HgCdSiTe4 (P-42_1m) by DFT (r2SCAN) -> density 5.81 g/cm³, energy above competing phases 10 meV/atom, cohesive energy 2.44 eV/atom
MoRuZn (P4/mmm) by DFT (r2SCAN) -> density 10.16 g/cm³, energy above competing phases 85 meV/atom, cohesive energy 4.49 eV/atom, states at Fermi level 0.54 per eV per atom
GaAl2Sb2As (I-4m2) by PBEsol+D3(BJ) (remark: doubtful: it includes the strain energy of another functional's geometry) -> formation energy -0.1 eV per atom
strontium hydride chloride (P4/nmm) by PET-OMAD-S (machine-learned potential) -> shear modulus (Hill average) 24.52 GPa, Young's modulus (Hill average) 61.55 GPa, elastic constant C11 77.18 GPa, elastic constant C12 21.72 GPa, elastic constant C13 31.20 GPa, elastic constant C33 56.10 GPa
Pb (I41/amd) by DFT-PBEsol (remark: without LO-TO splitting) -> highest zone-center phonon frequency 89 cm⁻¹
ordered Ge0.5Si0.5C (R3m), -2.4% isotropic strain within the (11-20) plane by HSE06@PBE -> calculated band gap 0.9 eV
Ti2VO5 (C2/c) by r²SCAN+U -> volume 11 Å³ per atom
fergusonite yttrium orthoniobate (C2/c) by WC -> calculated widest gap near the Fermi level 3.645 eV, calculated gap between filled and empty levels 3.645 eV [experimental value: band gap 4.56 eV (monoclinic fergusonite, powder, 300 K, diffuse reflectance)]
zirconium(III) chloride (P6_3/mcm) by HSE06+D3 -> density 3.21 g/cm³ [experimental value: ZrCl3 (hexagonal): density 3 g/cm³]
La5ThIn2 (P4/mmm) by DFT (r2SCAN) -> formation energy -0.3 eV per atom
Na2S (P-62m), temperature: 300 by Boltzmann equation in r²SCAN -> mean lattice thermal conductivity in r2SCAN at 300 K 1.49 W/(m K)
LaAl2Si2 (P-3m1) by DFT (r2SCAN) -> bulk modulus 77 GPa
NaBaOsH7 (C222_1) by DFT (r2SCAN) -> electronic permittivity 3.36, lowest optical vibration at Γ 38 cm⁻¹, highest vibration at Γ, with the longitudinal shift 2103 cm⁻¹, mean frequency of the polar vibrations 102 cm⁻¹
Pu(OH)3 (P6_3) by r²SCAN+rVV10 (remark: the magnetic order is undecided) -> net magnetic moment 0.7 μB per atom
MnF2 (Fd-3m) by DFT (r2SCAN) -> density 1.62 g/cm³, energy above competing phases 221 meV/atom, cohesive energy 4.33 eV/atom [experimental value: MnF2 (P42/mnm): density 3.98 g/cm³ (single crystal), cohesive energy 4.44 eV per atom (heats of formation)]
AlHTe (I2_12_12_1) by DFT (r2SCAN) -> volume 25 Å³ per atom
zinc-blende AlP (F-43m) by PBEsol+D3 -> mean electron effective mass 0.31 electron masses
Mn2CrTe3 (P6_322) by a test of r²SCAN+rVV10's magnetic order (no splitting calculated) -> mean altermagnetic splitting in HSE06 0.000 eV
LiFeScS3 (P6_322) by r²SCAN+rVV10 -> largest atomic moment 3.41 μB, magnetisation 0.00 T, lead of parallel spins over the best other order -124 meV per magnetic atom
CuGaSe2:Mg ([Mg] = 10^16.5 cm⁻³, growth temperature 350 °C, anion share 1, Cu share 1) by VASP (PBEsol) -> log10 of the holes per cm³ 20.65, acceptor level 0.0408 eV, log10 of the compensating charge per cm³ 16.83
CuAl2PN4 (I-4) by HSEsol -> net magnetic moment 0.0 μB per atom
InGa3AlP5 (R3m) by DFT (r2SCAN) (remark: doubtful) -> mean electron effective mass 0.19 electron masses
ordered Ta0.5Nb0.5P (Imm2), Ti_{Ta}, on 1 of 9 sublattice sites by DFT-PBEsol -> lattice constant a 3.300 Å, lattice constant b 3.318 Å, lattice constant c 11.30 Å, mean distance from the doped site to its 6 nearest neighbours 2.496 Å, change in volume per atom -0.131 %
Co(OH)3·H2O (P2_1) by r²SCAN+U+rVV10 -> density 3.06 g/cm³, energy above competing phases 35 meV/atom